Computed values

crystal & space group & system & method & remark & result & experiment \\
\hline
AlB2-type MoB2 & - & -3% isotropic strain within the (11-20) plane & r2SCAN meta-GGA & - & mean density of states in a window of roughly ±0.2 eV centred on EF 0.443 states/eV per atom; mean Fermi velocity ⟨vF⟩ 7.086 10⁵ m/s; E(ε) − E(0) 33.30 meV per atom; average in-plane stress (σxx + σyy)/2 (tensile > 0) -21.02 GPa & - \\
TiV4Cr & F-43m & on the lattice of TiV4W & r2SCAN meta-GGA & doubtful & mean density of states in a window of roughly ±0.2 eV centred on EF 1.159 states/eV per atom; spin polarisation near the Fermi level -12.79 %; largest atomic spin magnetic moment 2.795 μB & - \\
WMo2Co2 & I4mm, no. 107 & - & WC & - & mean density of states in a window of roughly ±0.2 eV centred on EF 1.014 states/eV per atom; spin polarisation near the Fermi level -58.71 %; largest atomic spin magnetic moment 0.989 μB & - \\
Hf2TiN2 & R-3m, no. 166 & - & optB86b-vdW & - & mean density of states in a window of roughly ±0.2 eV centred on EF 0.511 states/eV per atom & - \\
B2 CoFe & Pm-3m, no. 221 & - & optB86b-vdW & - & mean density of states in a window of roughly ±0.2 eV centred on EF 0.847 states/eV per atom; mean Fermi velocity ⟨vF⟩ 3.167 10⁵ m/s; spin polarisation near the Fermi level -68.75 %; largest atomic spin magnetic moment 2.687 μB & ordered moment = 2.9 μB (for Fe) \\
CaPd2SiP & I4mm, no. 107 & +1% uniaxial strain parallel to [100] & r2SCAN meta-GGA & - & mean density of states in a window of roughly ±0.2 eV centred on EF 0.411 states/eV per atom; E(ε) − E(0) 0.688 meV per atom; stress along the uniaxial loading direction (positive for tension) 1.369 GPa & - \\
PdAu2In4 & R-3m, no. 166 & - & AM05 & - & mean density of states in a window of roughly ±0.2 eV centred on EF 0.379 states/eV per atom & - \\
C15 ZrFe2 & - & lattice parameters set to NpFe2 values & MS-B86bl & - & mean density of states in a window of roughly ±0.2 eV centred on EF 0.631 states/eV per atom; spin polarisation near the Fermi level -11.94 %; largest atomic spin magnetic moment 1.969 μB & unstrained ZrFe2 (Fd-3m): ordered moment = 2.11 μB (single crystal, for Fe, 4.2 K, polarized and unpolarized neutron diffraction) \\
FePdCu2 & P4mm, no. 99 & -1% uniaxial strain parallel to [100] & MGGAC & - & mean density of states in a window of roughly ±0.2 eV centred on EF 0.510 states/eV per atom; mean Fermi velocity ⟨vF⟩ 4.909 10⁵ m/s; spin polarisation near the Fermi level -43.24 %; largest atomic spin magnetic moment 3.184 μB & - \\
NbV3Mo2Si2 & Pmm2, no. 25 & +0.5% uniaxial strain parallel to [010] & r2SCAN meta-GGA & - & mean density of states in a window of roughly ±0.2 eV centred on EF 0.615 states/eV per atom; E(ε) − E(0) 0.414 meV per atom; stress along the uniaxial loading direction (positive for tension) 1.775 GPa & - \\
NbO & P-6m2 & - & DFT-LDA & - & mean density of states in a window of roughly ±0.2 eV centred on EF 0.537 states/eV per atom; mean Fermi velocity ⟨vF⟩ 6.085 10⁵ m/s & - \\
Ca5Pd4Ag(101) surface & P4/mmm, no. 123 & film thickness 13.7 Å & r²SCAN+D3(BJ)-ATM & doubtful & mean density of states in a window of roughly ±0.2 eV centred on EF 0.468 states/eV per atom & - \\
Ti6Ga2C & P4/mmm, no. 123 & - & rMS-RPBEl & - & mean density of states in a window of roughly ±0.2 eV centred on EF 0.968 states/eV per atom & - \\
AgSn2 & Fm-3m, no. 225 & +0.8% isotropic strain within the (111) plane & WC & doubtful & mean density of states in a window of roughly ±0.2 eV centred on EF 0.531 states/eV per atom; mean Fermi velocity ⟨vF⟩ 10.13 10⁵ m/s & - \\
NbNiSi & I4/mmm, no. 139 & - & MS2 & - & mean density of states in a window of roughly ±0.2 eV centred on EF 0.658 states/eV per atom & - \\
4H-Ag & P63/mmc, no. 194 & -1% uniaxial strain parallel to [11-20] & DFT-LDA & - & mean density of states in a window of roughly ±0.2 eV centred on EF 0.278 states/eV per atom; mean Fermi velocity ⟨vF⟩ 13.61 10⁵ m/s; E(ε) − E(0) 0.566 meV per atom; stress along the uniaxial loading direction (positive for tension) -1.355 GPa & - \\